Calculated properties

Formula, Space group, System, experimental value, Theory, Remark, Result
osmium(0001)–tin dioxide (110) (rutile structure) interface, -, -, -, r2SCAN+rVV10, this method failed a lab check: a work of adhesion's change between two substrates, work of separation 2.06 J/m²; work of adhesion (at most twice the metal's surface energy) 2.06 J/m²; contact angle 116 degrees
Al3In4P4Sb3, No. 160, -, -, AK13, -, hole mass (harmonic mean over directions) 0.288 m_e
CrCuO2, No. 166, -, C11 = 242 GPa (experimental value quoted from Aktas et al.), rev-vdW-DF2, -, isotropic shear modulus 51.4 GPa; isotropic Young's modulus 139 GPa; isotropic Poisson's ratio 0.350; elastic constant C11 192 GPa; elastic constant C12 74.0 GPa; elastic constant C13 143 GPa
Cu4Ge3MgSr2, No. 115, -, -, r²SCAN, -, unscreened plasma energy of free electrons 4.57 eV; least unscreened plasma energy over polarisations 4.27 eV; lowest plasmon 13.45 eV; plasmonic quality −ε1/ε2 at 633 nm 0.55; sunlight absorbed by an opaque piece 41 %; daylight through a 10 nm film 42 %
CsGe3Ni3, No. 164, -, -, r2SCAN+rVV10, -, exfoliation energy 10.8 meV/Å²
LaO9Pu2Rb3, No. 156, -, -, r²SCAN, -, nearest neighbours (Pu–O) 1.98 Å; nearest neighbours (La–O) 2.34 Å; nearest neighbours (Rb–O) 3.06 Å
PSiTe2Y4, No. 10, -, -, r2SCAN+rVV10, -, elastic constant (C44) 60.8 GPa; elastic constant (C55) 59.8 GPa; elastic constant (C66) 50.0 GPa; elastic constant (C15) -19.0 GPa; elastic constant (C25) 19.6 GPa; elastic constant (C35) 0.6 GPa
CuMn3O8, No. 166, -, -, r2SCAN+U+rVV10, "has imaginary modes; may be too low, without LO-TO splitting", highest phonon frequency 647 cm-1
Sc3Mg3PdAu2, P-62m, -, -, r²SCAN, -, shear modulus 18.1 GPa; Young's modulus 50.7 GPa; Poisson ratio 0.40; density 6.61 g/cm³; hydrostatic bulk modulus 85.7 GPa; universal anisotropy index 3.8
AlLiO2, No. 8, -, "AlLiO2 (P41212): formation enthalpy = -1190 kJ/mol (298 K, Kubaschewski's thermochemical tables)", RPA@r2SCAN, -, formation energy -2.90 eV/atom
I4InLi, No. 14, -, -, r2SCAN+rVV10, -, mean Bader charge (Li) 0.91 e; mean Bader charge (In) 1.15 e; mean Bader charge (I) -0.51 e
Ga5In2P6Sb, No. 160, cell parameters taken from In2Ga5As6Sb, -, GGA-PBEsol, -, lowest optical phonon at the zone centre (negative if imaginary) 33.93 cm⁻¹